Calculated properties

## Sr2FeWO6 (space group Fm-3m), opposite spins on successive (111) layers
BEEF-vdW results
volume: 13 A^3/atom
measured: Sr2FeWO6 (P21/c): volume 12.57 Å³/atom (diffraction)

## KCr(C2O4)2·2H2O (space group C2/m)
r2SCAN+U results
total magnetic moment per atom: 0.1 μB per atom

## Mg3Ga2O6 (space group R3m)
RPA@r2SCAN results
ΔHf: -2.6 eV per atom

## SnSb2Te4(0001) (R-3m)/TlCl(110) (Pm-3m) interface
r2SCAN+rVV10 results
W_sep: 0.29 J m⁻²
shortest distance across the interface: 3.49 Å
interface dipole: -0.16 eV